Computed values

crystal & symmetry & system & theory & remark & result & measured \\
\hline
Ni₂O₅S & #141 & - & r2SCAN+U & - & density 4.36 g/cm³; energy above competing phases 73 meV/atom & - \\
Co₃Mn₅Sb₄ & #215 & double counting: fixed, kelvin: 600 & PBEsol+DMFT at 600 K with a fixed double counting & - & magnetic ions' share of the states at the poorer edge of the gap by DMFT, taken as 0 if there is no gap or a wide band sets it 0.0 % & - \\
F₆HgPt & #148 & - & r2SCAN with spin-orbit coupling & - & spin splitting at the valence edge in r2SCAN 0.000 meV; Rashba coefficient of the valence edge in r2SCAN 0.00 eV Å; spin splitting at the conduction edge in r2SCAN 0.000 meV; Rashba coefficient of the conduction edge in r2SCAN 0.00 eV Å; valley splitting of the valence edge in r2SCAN 0.000 meV & - \\
Cr₂NaO₄ & #74 & - & r2SCAN+U & - & energy of formation -2.13 eV/atom & - \\
SbTi₃ & #194 & - & r2SCAN & - & density of states within about 0.2 eV of the Fermi level 1.321 states/eV per atom & - \\
Cu2O & Pn-3m & +0.5% uniaxial strain along [001] & PET-OMat-S (machine-learned potential) & without LO-TO splitting & top optical phonon 620 cm-1 & unstrained Cu2O (cuprite, Pn-3m): highest zone-centre phonon 605 cm⁻¹ (single crystal, infrared reflectance with Kramers-Kronig transformation) \\
CdMgSe₂ & #115 & - & PBEsol & without LO-TO splitting & top optical phonon 280 cm-1 & - \\
B₂Be₃Mo & #191 & - & a learned potential & - & height above the crystal of the lowest other structure that a search finds, as a learned potential alone relaxes both -92 meV per atom & - \\
CsF₃In & #225 & - & r2SCAN+rVV10 & - & energy above competing phases 51 meV/atom & - \\
B₂NP & #115 & [001] axis strained uniaxially by -0.5% & GFN1-xTB (tight binding) & - & volume 8.8 Å³/atom & - \\
Cs₃RbSi₄ & #9 & - & r2SCAN & - & volume 38.5 Å³/atom & - \\
Li₃Zn & #225 & - & r2SCAN & - & share of sunlight that a flat surface absorbs 12 %; plasmonic quality −ε1/ε2 at 300 nm 0.98; reflectance at 300 nm 49 %; transmittance of daylight through a film 10 nm thick 63 % & - \\
MoNiP₈ & #163 & - & r2SCAN & - & plasmonic quality −ε1/ε2 at 633 nm 0.00; reflectance at 633 nm 52 %; transmittance of daylight through a film 10 nm thick 21 %; contrast of the reflectance between polarisations at 633 nm 1 points; mean ε2 of the transitions between bands from 800 to 2500 nm 28.1; mean absorption of a small sphere in water from 700 to 1350 nm 3.3 μm² per μm³ & - \\
SrLaNbVO6 & Pc & - & HSE06 & - & calculated band gap 1.82 eV & - \\
ScYN2 & R3m & on the lattice of ScInN2 & PBEsol & - & lowest optical phonon at the zone centre (negative if imaginary) 99.24 cm⁻¹; mean electronic relative permittivity 7.034; long-wavelength refractive index (mean over directions) 2.652; birefringence (extraordinary less ordinary index) -0.003 & - \\
Mg₃O₄Zn & #12 & - & r2SCANh & - & calculated least direct gap 5.55 eV; density 4.51 g/cm³ & - \\
CaNi2Al3 & P6/mmm & - & r2SCAN & - & bulk modulus 103 GPa & - \\
BeZnS2 & P-4m2 & - & r2SCAN & - & hole mass (harmonic mean over directions) 0.461 m_e & - \\
ClLaO₅Te₂ & #38 & - & r2SCAN+rVV10 & - & density 5.37 g/cm³; energy above competing phases 66 meV/atom; cohesive energy 4.66 eV/atom & - \\
WO2Br2 & Cc & - & r2SCAN+rVV10 & - & density 5.63 g/cm³; energy above competing phases -28 meV/atom; cohesive energy 4.97 eV/atom & - \\
GaNaTe₂ & #140 & - & r2SCAN+rVV10 & - & lowest optical vibration at Γ 65 cm⁻¹; highest vibration at Γ, with the longitudinal shift 233 cm⁻¹ & - \\
PtS & P42/mmc & +3% uniaxial strain along [001], other dimensions held & HSE06@PBE & - & calculated smallest direct gap 1.302 eV & unstrained PtS (P42/mmc): optical gap 0.8 eV (300 K, direct) \\
MgNZr₂ & #63 & - & r2SCAN+rVV10 & - & density 5.27 g/cm³; cohesive energy 5.65 eV/atom; states at Fermi level 0.486 per eV per atom & - \\
FeAl3 & P42/mnm & compare: mixture & RPBE & - & volume in RPBE 15.95 Å³ per atom; formation energy in RPBE -0.299 eV per atom & FeAl3 (C2/m): formation enthalpy -112.1 kJ/mol (298 K) \\